Within PET-MAD-S 1.6 (machine-learned potential), Zn2SSe [P3m1] is found to have a lowest optical phonon at the zone centre (negative if imaginary) of 48.66 cm⁻¹.
Al1 B1 Ba1 O4 [R3, no. 146] was studied in r²SCAN, where its formation energy equals -3.09 eV per atom.
Within r²SCAN, Cu1 O5 Pb4 [C2/m, no. 12] is found to have a largest atomic moment of 0.62 μB, a magnetisation of 0.00 T and a lead of parallel spins over the best other order of -10 meV per magnetic atom.
Ba2 Cd1 Sb2 [Ibam, no. 72] was studied in r²SCAN, where its density equals 5.46 g/cm³, its energy above competing phases equals 8 meV/atom and its cohesive energy equals 3.13 eV/atom.
Nb1 O2 [C2/m, no. 12] (+2.4% biaxial strain in the (100) plane) was studied in r²SCAN, where its density of states within about 0.4 eV of the Fermi level equals 0.255 states/eV per atom, its energy relative to the unstrained cell equals 10.83 meV/atom and its mean in-plane stress, positive in tension equals 5.397 GPa.
Ag1 Ta2 [P-3m1, no. 164] was studied in r²SCAN, where its density of states within about 0.2 eV of the Fermi level equals 0.663 states/eV per atom, its mean Fermi velocity equals 5.412 10⁵ m/s, its Drude plasma energy (mean over directions) equals 6.376 eV, its Drude plasma energy (in the basal plane) equals 4.574 eV, its Drude plasma energy (along c) equals 8.952 eV and its resistivity times mean free path, ρλ (mean over directions) equals 8.596 10⁻¹⁶ Ω m².
Within r2SCAN+rVV10, N2 Na1 Nb1 [I-42d, no. 122] is found to have a formation energy of -0.99 eV per atom.
An isolated sheet of As1 Fe2 I1 [P4mm, no. 99] (4 layers) was studied in PBE+D3(BJ), where its cleavage energy equals 0.69 J/m².
Within r2SCAN+rVV10, GdIrZn3Ga [Cmcm] is found to have a calculated band gap of 0.00 eV.
Within SevenNet-l3i5+D3(BJ) (machine-learned potential), cubic Na3Sb is found to have a volume of 24.8 Å³ per atom. Experiment gives Na3Sb (P63/mmc) a volume of 29.48 Å³/atom (diffraction).
Cu [Fm-3m, no. 225] (-1.6% biaxial strain in the (001) plane) was studied in GGA-PBEsol, where its density equals 9.428 g/cm³, its mean distance to the nearest neighbour equals 2.479 Å, its shortest distance from Cu to its first shell of neighbours equals 2.479 Å, its longest distance from Cu to its first shell of neighbours equals 2.528 Å and its strain normal to the (001) plane equals 2.238 %. In experiments on unstrained Cu (cubic, Fm-3m), the density is 8.96 g/cm³ (298 K).
Within r²SCAN, ThAg2P2 [P-3m1] (remark: without LO-TO splitting) is found to have a highest zone-center phonon of 290 cm⁻¹.
Within GGA-PBEsol, Li1 Mg1 Rh1 Sn1 [F-43m, no. 216] is found to have an elastic constant C44 of 75.44 GPa, a Poisson's ratio (Hill average) of 0.291, a longitudinal speed of sound in a polycrystal of 4.957 km/s, a transverse speed of sound in a polycrystal of 2.692 km/s and an elastic Debye temperature of 355.1 K.
Within HSEsol, F6 Li2 Pb1 [P-31m, no. 162] is found to have a calculated band gap of 5.65 eV.
Within GGA-PBEsol, ordered AlSb0.5As0.5 [P-4m2, no. 115] is found to have a bulk modulus of 62 GPa.
Within r²SCAN, CuAl2 [P4/mmm] (remark: doubtful) is found to have a mean Fermi velocity of 10.93 10⁵ m/s.
Li2 O4 Rb1 Ta1 [Ama2, no. 40] was studied in r²SCAN, where its formation energy equals -2.59 eV per atom.
Within r²SCAN, Na2LiGaF6 [R3] is found to have a magnetic moment of 0.00 μB per atom.
Cd1 Ge1 N2 [P41212, no. 92] was studied in r²SCAN, where its density equals 6.56 g/cm³, its energy above competing phases equals 46 meV/atom and its cohesive energy equals 3.69 eV/atom.
Co1 Ni1 U1 [Cmcm, no. 63] was studied in r²SCAN, where its magnetic moment equals 0.20 μB per atom.
Within PW91, a slab model of the (110) surface of Bi1 Na1 (about 12 Å thick ({100} on the underlying cubic axes), with Ag for the outermost Na) (remark: doubtful) is found to have a density of states within about 0.2 eV of the Fermi level of 0.489 states/eV per atom.
Within HSE, monoclinic HfO2 [P21/c, no. 14] (-4.5% biaxial strain in the (010) plane) is found to have a calculated smallest direct gap of 5.905 eV. As measured, unstrained HfO2 (monoclinic, P21/c) has a smallest direct gap of 5.61 eV (powder, 300 K, diffuse reflectance).
Li3 O6 Sb1 Zn2 [C2/m, no. 12] was studied in r²SCAN, where its magnetic moment equals 0.00 μB per atom.
Within r2SCAN+U, NaCrTi2O6 [Cmmm] is found to have a formation energy of -2.70 eV per atom.
Within r²SCAN, Ni1 Sc1 [Pm-3m, no. 221] is found to have a density of 5.53 g/cm³, an energy above competing phases of -54 meV/atom, a cohesive energy of 4.81 eV/atom and a states at Fermi level of 0.65 per eV per atom.
Li5 O6 Re1 [C2/m, no. 12] was studied in r2SCAN, averaged at 300 K, where its mean hole mass equals 2.81 mₑ.
ordered BaHf0.5Ti0.5O3 [Amm2, no. 38] was studied in r²SCAN, where its magnetic moment equals 0.00 μB per atom.
Al2SiO5 [Imm2] was studied in r²SCAN (remark: without LO-TO splitting), where its highest zone-center phonon equals 1087 cm⁻¹.
Al1 Cu1 S2 [P3m1, no. 156] was studied in r2SCAN+rVV10, where its volume equals 16.3 Å³ per atom. Experimentally, Al1 Cu1 S2 (I-42d) has a volume of 18.38 Å³/atom (diffraction).
Br2 Pb1 [P-62m, no. 189] was studied in r²SCAN, where its volume equals 29.8 Å³ per atom. Measurements on Br2 Pb1 (Pnma) find a volume of 30.32 Å³/atom (diffraction).
Within HSE, Rb2Zn2W3O12 [R3] is found to have a calculated least direct gap of 5.77 eV.
LiRu3Al4 [Pmmm] was studied in r²SCAN, where its magnetic moment equals 0.00 μB per atom.